We ran PBEsol on InGa$_5$TlSb$_7$ [R3m] and found that its G$_{Hill}$ is 23.98 GPa, its Young's modulus E in the Hill approximation is 61.44 GPa, its elastic stiffness coefficient c$_{11}$ is 81.17 GPa, its elastic stiffness coefficient c$_{12}$ is 30.54 GPa, its elastic stiffness coefficient c$_{13}$ is 27.50 GPa and its elastic stiffness coefficient c$_{33}$ is 88.18 GPa.

We ran r2SCAN on Pd$_2$AgB [R3m] and found that its imaginary dielectric function ε$_2$ (interband only) at 0.5 eV is 28, its imaginary dielectric function ε$_2$ (interband only) at 0.75 eV is 10, its imaginary dielectric function ε$_2$ (interband only) at 1 eV is 6.9, its imaginary dielectric function ε$_2$ (interband only) at 1.25 eV is 8.7, its imaginary dielectric function ε$_2$ (interband only) at 1.5 eV is 17 and its imaginary dielectric function ε$_2$ (interband only) at 2 eV is 21.

When CaCuZn$_3$ [Cmcm] is calculated with r2SCAN, the bulk modulus B is 66 GPa.

We ran HSE06 on TaNb$_2$C$_3$ (100) [P4/nmm] (film 4.7 angstroms in thickness) and found that its DOS within ~0.2 eV of E$_F$ is 0.425 states/eV per atom.

We ran r2SCAN+rVV10 on Ba$_8$Bi$_5$I [I$\bar{4}$] and found that its E$_{form}$ is -1.34 eV per atom.

We ran r2SCAN on UCo$_4$B [P6/mmm] and found that its mean atomic volume is 11.9 Å3/atom.

We ran PBEsol on Sb$_2$Te$_2$SeS [P$\bar{1}$] and found that its lowest optical phonon frequency at Γ (imaginary shown as negative) is 36.73 cm-1.

We ran HSE06+D3 on skippenite (Bi$_2$Se$_2$Te) [R$\bar{3}$m] ([0001] axis strained uniaxially by +1.2%) and found that its mean atomic volume is 31.2 Å3/atom. In the lab, unstrained Bi2Se2Te (R-3m) shows a volume of 29.43 Å³/atom (diffraction).

We ran r2SCAN+rVV10 on sulvanite-type Cu$_3$NbTe$_4$ and found that its mean atomic volume is 25.8 Å3/atom.

When monoclinic Ca2RhSnO6 (calcium rhodium tin oxide) [P2_1/c] is calculated with r2SCAN, the density of states effective mass for electrons is 9.9 mₑ, the N$_c$ at 300 K is 7.9e+20 per cm³, the CB1–CB2 separation within the CBM spin channel is 0.00 eV, the effective hole mass is 3.7 mₑ, the m$_{dh}$* is 6.9 mₑ and the VB effective density of states at 300 K is 4.6e+20 per cm³.

We ran HSE06 with independent particles, at long wavelengths on β-NaGaO$_2$ and found that its long-wavelength birefringence in the independent-particle approximation with HSE06 bands is 0.006 and its long-wavelength refractive index (HSE06-IPA) is 1.63.

We ran r2SCAN with spin–orbit coupling on Tl$_3$Fe$_2$Cl$_9$ [P$\bar{3}$m1] and found that its anisotropy constant K is 0.041 MJ/m³ and its magnetocrystalline energy is 0.044 meV per magnetic atom.

We ran r2SCAN+rVV10 on C15H12ClNO2 [C2] and found that its average partial charge on carbon by Bader partitioning is 0.19 e, its average partial charge on hydrogen by Bader partitioning is 0.10 e, its average partial charge on oxygen by Bader partitioning is -1.22 e, its average partial charge on nitrogen by Bader partitioning is -1.35 e and its average partial charge on chlorine by Bader partitioning is -0.26 e.

We ran r2SCAN with spin–orbit coupling on electrons in BaInAsO [Pmc21] (remark: The undoped crystal's own electrons and holes change the coefficient by 10 μV/K or more up to 10¹⁸ per cm³ at 900 K, and the second set's often at heavier doping and lower temperature too. Those values hang on the gap, and on giving electrons and holes the same relaxation time. r2SCAN usually makes a gap too narrow. HSE06 gives these bands a gap of 1.08 eV) and found that its peak thermoelectric power factor per relaxation time at 300 K is 3.1 ×10¹⁰ W/(m K² s), its peak thermoelectric power factor per relaxation time at 600 K is 8.9 ×10¹⁰ W/(m K² s) and its peak thermoelectric power factor per relaxation time at 900 K is 18 ×10¹⁰ W/(m K² s).

We ran SCAN on NiP2 [Pnnm] and found that its DOS within ~0.2 eV of E$_F$ is 0.195 states/eV per atom.

When AgSnIrS$_3$ [Cmcm] is calculated with r2SCAN, the B/G ratio is 2.53, the longitudinal sound velocity is 4.22 km/s, the v$_t$ is 2.15 km/s, the mean sound speed is 2.41 km/s, the θ$_D$ is 259 K and the minimal lattice thermal conductivity (k$_{min}$) is 0.62 W/(m·K).

When a C dopant on an O site ($\mathrm{C_{O}}$) in a-ZnSnO (atomic ratio Zn:Sn:O = 20:20:60) is calculated with HSE06 (remark: this method failed its lab check; a learned potential made the glass; often metastable), the σ[ε(0/-1)] over sites, level referenced to the VBM is 0.48 eV, the σ[ε(-1/-2)] over sites, level referenced to the VBM is 0.40 eV, the σ[ε(+2/0)] over sites, level referenced to the VBM is 0.23 eV and the σ[ε(0/-2)] over sites, level referenced to the VBM is 0.27 eV.

When the PrScO$_3$(101) (Pnma)/ZnSb(100) (Pbca) interface is calculated with r2SCAN+rVV10, the interfacial work of separation is 0.89 J m⁻², the shortest interatomic distance across the interface is 1.84 Å and the interfacial dipole is -0.97 eV.

When yavapaiite-type BaZrP$_2$O$_8$ is calculated with HSE06+BSE, the electron–hole binding energy of the lowest direct excitonic state is 1.353 eV, the lowest dipole-allowed exciton energy is 5.097 eV and the real part of the complex refractive index at 589 nm with excitonic effects is 1.778.

We ran r2SCAN on BaZrN2 [P4/nmm] (at 600 K) and found that its cubic force at classical thermal amplitudes (% of harmonic) is 19, its percentage of the inverse lifetime of heat-carrying phonons due to four-phonon collisions is 19 and its percentage of κ$_{lat}$ carried by phonon coherences is 12.

We ran r2SCAN on Ba$_2$MgAg$_4$In$_3$ [P$\bar{4}$m2] and found that its volume-specific absorption cross-section σ$_{abs}$/V of a small sphere in H₂O (400–700 nm) is 30 μm²/μm³ and its volume-specific absorption cross-section σ$_{abs}$/V of a small sphere in H₂O (700–1350 nm) is 5.1 μm²/μm³.

When Mn$_2$Nb$_2$O$_7$ (021) [C2/m] (outermost layer O, subsurface O) is calculated with r2SCAN+U, the sphere-integrated magnetic moment of the topmost manganese atoms is 4.02 Bohr magnetons.

We ran MACE-MPA-0 (machine-learned potential) on LaCoIr [Imma] (at 10 GPa) and found that its lowest optical phonon frequency at Γ (imaginary shown as negative) is 78.08 cm-1.

We ran r2SCAN shifted to the HSE06 gap on CaAl2S4 [Fddd] and found that its a-axis refractive index at 589 nm is 2.24, its refractive index for 589 nm light polarised parallel to the b-axis is 2.20 and its refractive index n in the crystallographic c direction at λ = 589 nm is 2.16.

We ran r2SCAN on Hf2NbCu [P4/mmm] and found that its plasma frequency is 5.28 eV, its rms Fermi velocity ⟨v_F²⟩^(1/2) is 4.36 ×10⁵ m/s, its resistivity–mean free path product (ρλ) is 8.10 ×10⁻¹⁶ Ω m², its minimum plasma frequency is 4.31 eV, its maximum Drude plasma frequency is 5.71 eV and its ρ$_{0λ}$ along the best axis is 6.97 ×10⁻¹⁶ Ω m².

We ran r2SCAN+rVV10 on TaAsO$_4$ [C2/m] (remark: has imaginary modes; without LO-TO splitting) and found that its highest-frequency Γ mode without LO–TO splitting is 891 cm-1.

We ran r2SCAN on NbW$_5$ [Cmmm] and found that its plasma frequency is 6.74 eV, its rms Fermi velocity ⟨v_F²⟩^(1/2) is 8.91 ×10⁵ m/s, its resistivity–mean free path product (ρλ) is 10.5 ×10⁻¹⁶ Ω m², its minimum plasma frequency is 6.58 eV, its maximum Drude plasma frequency is 6.82 eV and its ρ$_{0λ}$ along the best axis is 10.1 ×10⁻¹⁶ Ω m².

We ran r2SCAN on CrNi$_9$Sb$_2$ [P4/mmm] and found that its principal EFG component V$_{zz}$ at the Cr site is 1.08 ×10²¹ V/m², its EFG asymmetry parameter η at the Cr site is 0.00, its Cr NQCC (absolute value) is 3.91 MHz, its highest NQR transition frequency for Cr is 1.95 MHz, its principal EFG component V$_{zz}$ at the Sb site is 1.28 ×10²¹ V/m² and its EFG asymmetry parameter η at the Sb site is 0.00.

When the Y$_3$Ge$_4$(001) (Cmcm)/Li$_2$S(111) (Fm$\bar{3}$m) interface is calculated with r2SCAN+rVV10, the shortest interatomic distance across the interface is 2.58 Å and the interfacial dipole is 0.97 eV.

When Rh8Al [I4/mmm] is calculated with r2SCAN, the hyperbolic bandwidth is 0.00 eV and the mean ε2 over 800–2500 nm (interband only, no Drude term) is 93.

When Na$_2$CuAs [Cmcm] is calculated with HSE06, the computed VBM–CBM gap is 1.28 eV.

We ran r2SCAN on ZnInCrSe$_4$ [Imma] and found that its averaged Zn self-IFC is 78 N/m, its averaged In self-IFC is 121 N/m, its averaged Cr self-IFC is 149 N/m and its averaged Se self-IFC is 122 N/m.